DFT results

With BEEF-vdW, we obtain for a neutral gallium vacancy in YCu<sub>3</sub>Ga<sub>2</sub> (Cmmm, #65) (36-atom cell, from the pure elements) (remark: doubtful: it includes the strain energy of another functional's geometry) a defect formation enthalpy ΔH<sub>f</sub> of 1.30 eV.

Calculations on interstitial tellurium in lanthanum oxytelluride (La<sub>2</sub>O<sub>2</sub>Te) (I4/mmm, #139) with DD-RSH-CAM yield a charge-state transition level (2+/+) referenced to the VBM of 0.82 eV, a charge-state transition level (2+/+) under the CBM of 2.23 eV, a charge-state transition level (+/0) referenced to the VBM of 0.85 eV and a charge-state transition level (+/0) under the CBM of 2.20 eV.

With r2SCAN, we obtain for the (11-1) surface of Hf3TiN (C2/m) a work function φ of 4.29 eV.

With r2SCAN+rVV10, we obtain for Fr<sub>2</sub>AgBr<sub>5</sub> (I4mm, #107) an electron effective mass in the ab plane of 2.9 m₀ and an electron effective mass along the c axis of 48 m₀.

Calculations on A15 Ti<sub>3</sub>Hg with r2SCAN yield a DOS at the Fermi level of 0.83 per eV per atom.

With r2SCAN+rVV10, we obtain for La<sub>3</sub>GeS<sub>6</sub> (Cmc2<sub>1</sub>, #36) an electron band mass of 1.40 m₀.

Calculations on the (110) surface plane of β-bismuth tetratitanate with r2SCAN yield an E<sub>surf</sub> of 0.65 J m⁻².

With r2SCAN, we obtain for UPt2Ge2 (P4/nmm) a ⟨q<sub>Bader</sub>⟩(U) of 1.72 e, a ⟨q<sub>Bader</sub>⟩(Pt) of -1.16 e and a ⟨q<sub>Bader</sub>⟩(Ge) of 0.30 e.

With r2SCAN+rVV10, we obtain for Bi<sub>2</sub>Ge<sub>3</sub>S<sub>6</sub> (R3m, #160) a bulk resistivity times mean free path along the axis where the product is largest of 450 ×10⁻¹⁶ Ω m².

With r2SCAN+rVV10, we obtain for Ba<sub>2</sub>SnP<sub>2</sub> (P2<sub>1</sub>/c, #14) a bulk modulus B of 39 GPa.

Calculations on the (001) surface plane of Co<sub>5</sub>Ni<sub>2</sub> (C2/m, #12) (Co termination above Ni, Co, Co and Co) with r2SCAN yield a work function φ of 4.24 eV.

Calculations on zirconium pentatelluride (ZrTe<sub>5</sub>) (Cm, #8) with r2SCAN+rVV10 yield an in-plane electron effective mass of 0.13 m₀, a density-of-states mass of conduction electrons of 0.26 m₀, an effective density of states at the conduction band edge at room temperature of 3.3e+18 per cm³, an E<sub>CB2</sub> − E<sub>CB1</sub> of 0.42 eV, a hole effective mass of 0.35 m₀ and an in-plane hole effective mass m*<sub>h</sub>,∥ of 0.23 m₀.

Calculations on TlAl(SO4)2 (P-3m1) with r2SCAN yield a volume per atom of 14.4 Å3/atom.

With r2SCAN+rVV10, we obtain for Rb<sub>2</sub>AgSb (Cmcm, #63) an electric field gradient V<sub>zz</sub> at Rb of -2.33 ×10²¹ V/m², a quadrupole asymmetry parameter for rubidium of 0.33, an absolute value of the nuclear quadrupole coupling constant of rubidium of 7.53 MHz, a highest-frequency Rb NQR line of 3.83 MHz, an electric field gradient V<sub>zz</sub> at Ag of -19.0 ×10²¹ V/m² and a quadrupole asymmetry parameter for silver of 0.07.

With r2SCAN+rVV10 with HSE06 band edges, we obtain for N on O's site in WO2Cl2 (Pmc21) (site 2a at 0 0.49 0.48) a charge-state transition level (0/-) referenced to the VBM of 1.54 eV and a charge-state transition level (0/-) under the CBM of 1.65 eV.

Calculations on monoclinic lithium zirconate (C2/c, #15) with HSE06 yield a formation energy from the elements of -2.85 eV per atom. Experimentally, it has a formation enthalpy of -1762 kJ/mol, or -3.044 eV/atom (298 K, Kubaschewski's thermochemical tables).

With r2SCAN, we obtain for the (30-2) surface plane of Co<sub>2</sub>OsGe<sub>4</sub>Te<sub>2</sub> (P2<sub>1</sub>/c, #14) (no spin) an E<sub>surf</sub> of 0.99 J m⁻².

Calculations on Be<sub>3</sub>Mg/HfO<sub>2</sub> with r2SCAN (remark: a learned potential made the glass) yield a workfunction of the detached gate metal of 3.676 eV and an unrelaxed work of adhesion of 2.702 J m⁻².

Calculations on a cadmium vacancy in MgCd<sub>4</sub>Te<sub>5</sub> (R3m, #160) (site 3a at 0 0 0.2, in the growth that favours it most) with r2SCAN+rVV10 with HSE06 band edges yield a defect formation energy ΔH<sub>D</sub>,q (q = +4, E<sub>F</sub> = E<sub>V</sub>) of 2.42 eV, a defect formation energy ΔH<sub>D</sub>,q (q = +3, E<sub>F</sub> = E<sub>V</sub>) of 1.86 eV, a defect formation energy ΔH<sub>D</sub>,q (q = +2, E<sub>F</sub> = E<sub>V</sub>) of 1.71 eV, a defect formation energy ΔH<sub>D</sub>,q (q = +1, E<sub>F</sub> = E<sub>V</sub>) of 2.12 eV, a defect formation energy ΔH<sub>D</sub>,q (q = 0, E<sub>F</sub> = E<sub>V</sub>) of 1.94 eV and a defect formation energy ΔH<sub>D</sub>,q (q = -1, E<sub>F</sub> = E<sub>V</sub>) of 2.11 eV.

With r2SCAN, we obtain for RbCsMgBrCl3 (I4mm) (+3% biaxial strain in the (001) plane, other dimensions held) an elastic strain energy of 8.344 meV/atom and an average in-plane stress (tensile positive) of 1.289 GPa.

With r2SCAN, we obtain for a neutral Rh vacancy in Rh2As (Fm-3m) (Rh-rich) a defect formation enthalpy ΔH<sub>f</sub> of 1.25 eV.

With r2SCAN + SOC, we obtain for arsenic monosulfide (AsS) (P2<sub>1</sub>2<sub>1</sub>2<sub>1</sub>, #19) a VB spin splitting of 16 meV and a magnitude of the conduction-band spin splitting of 25 meV.

Calculations on GeVSe<sub>3</sub> (P-1, #2) with r2SCAN+rVV10 yield an E<sub>hull</sub> of 23 meV/atom, an E<sub>coh</sub> of 4.04 eV per atom and a theoretical density of 5.29 g/cm^3.

Calculations on CaV<sub>2</sub>O(PO<sub>4</sub>)<sub>2</sub> (Pnma, #62) with r2SCAN+U shifted to the HSE06 gap yield a refractive index along the a axis at 589 nm of 1.85, a real part of the refractive index for E ∥ b at 589 nm of 1.82 and a c-axis refractive index at 589 nm of 1.81.